Computed values

With PBEsol, we obtain for BiSb₃Te₆ [C2/m, monoclinic] (C2/m ordering, 47% unlike pairs) (remark: doubtful: the k-mesh, or the interpolation on it, may be too coarse) a lattice parameter along the a axis of 7.942 angstrom, a b lattice parameter of 22.37 angstrom, a c of 7.392 angstrom and an angle β between the conventional lattice vectors a and c of 109.3 deg. Calculations on Gd3Sn7 [Cmmm] with PBEsol yield a lattice parameter along the a axis of 4.368 angstrom, a b lattice parameter of 26.28 angstrom, a c of 4.416 angstrom, a crystallographic density D_x of 8.534 g cm⁻³ and a mean nearest-neighbour distance of 3.090 angstrom. In experiments on Gd3Sn7 (Cmmm), a = 4.46, b = 26.516, c = 4.382 Å (diffraction, on the paper's own axes). Calculations on LaGe5 [Immm] (+1.5% biaxial strain in the (100) plane) with r2SCAN yield a lattice parameter along the a axis of 3.943 angstrom, a b lattice parameter of 6.427 angstrom, a c of 10.23 angstrom, a crystallographic density D_x of 6.433 g cm⁻³, a mean nearest-neighbour distance of 2.707 angstrom and a smallest first-neighbour distance of lanthanum of 3.214 angstrom. In experiments on LaGe5 (Immm), a = 4.029, b = 6.307, c = 9.978 Å (single crystal, single-crystal X-ray diffraction, on the paper's own axes). Calculations on orthorhombic LaInO3 [Pnma] with PBEsol yield a lattice parameter along the a axis of 5.942 angstrom, a b lattice parameter of 8.217 angstrom and a c of 5.701 angstrom. Experimentally, it has a = 5.933, b = 8.22, c = 5.712 Å (powder XRD, on the paper's own axes).